Calculated properties

At the r2SCAN level, a hole trapped by its own lattice distortion in orthorhombic BaGeO3 shows a trapping energy of 0.87 eV, a level above valence band of 2.24 eV and a distortion energy of 1.37 eV.
According to r2SCAN, the tantalum antimonide TaSb2 (space group I4/mcm) has a states at the Fermi level of 0.59 per eV per atom.
At the r2SCAN level, the Y-Co-Ir compound YCoIr (space group Imma) shows a states at the Fermi level per eV per atom of its element (Y 4d) of 0.27, a states at the Fermi level per eV per atom of its element (Co 3d) of 0.82 and a states at the Fermi level per eV per atom of its element (Ir 5d) of 0.44.
At the MACE-MPA-0 (machine-learned potential) level, the hafnium sulfide Hf2S (space group P63/mmc) (+1.5% biaxial strain in (0001), no Poisson relaxation) shows a lowest optical phonon at the zone centre (negative if imaginary) of 63.62 cm⁻¹.
According to PBEsol, TiTaZn2 (space group P4/mmm) has a lowest optical phonon at the zone centre (negative if imaginary) of 125.6 cm⁻¹.
According to HSE06, C15H17NO4 (space group P-1) has a calculated least direct gap of 4.00 eV and a calculated band gap with spin-orbit coupling of 3.90 eV.
At the r2SCAN level, a (1-10) slab of zinc vanadium oxide ZnV3O8 (space group P1) (outermost layer O, subsurface O and Zn, from the bulk band edges) shows a surface ionization energy of 6.30 eV.
At the PBEsol+DMFT level, the Ta-Mo compound Ta5Mo (space group P-3m1) shows a largest lasting moment of a d shell in the paramagnet of 0.080 μB, a largest instantaneous moment of a d shell of 1.734 μB and a mass enhancement of the quasiparticles of 1.012.
Measurements on C13H6F3I2N (P212121) at ambient pressure find a volume of 13.91 Å³/atom (120 K, diffraction). At the r2SCAN+D3(BJ) level, C13H6F3I2N (space group P212121) (P = 2 GPa) shows a volume of 12.0 Å³ per atom.
At the r2SCAN+rVV10 level, an orthorhombic YAlO3(110)/hexagonal Ru(0001) junction (remark: an idealized interface; this method failed its lab check) shows an inverse interface capacitance with relaxed ions of -1.1 m²/F and an added equivalent oxide thickness with relaxed ions of -0.4 Å.
At the r2SCAN level, the Ca-Au-Sn compound CaAu4Sn12 (space group Im-3) shows a shear modulus of 19.3 GPa, a Young's modulus of 52.9 GPa, a Poisson ratio of 0.37, a density of 8.39 g/cm³, a hydrostatic bulk modulus of 68.5 GPa and a universal anisotropy index of 0.22.
At the r2SCAN+rVV10 level, the Sr-Hf-Bi compound SrHfBi2 (space group R-3m) shows an absorption of a small sphere in water (400 to 700 nm) of 15 μm²/μm³ and an absorption of a small sphere in water (700 to 1350 nm) of 4.9 μm²/μm³.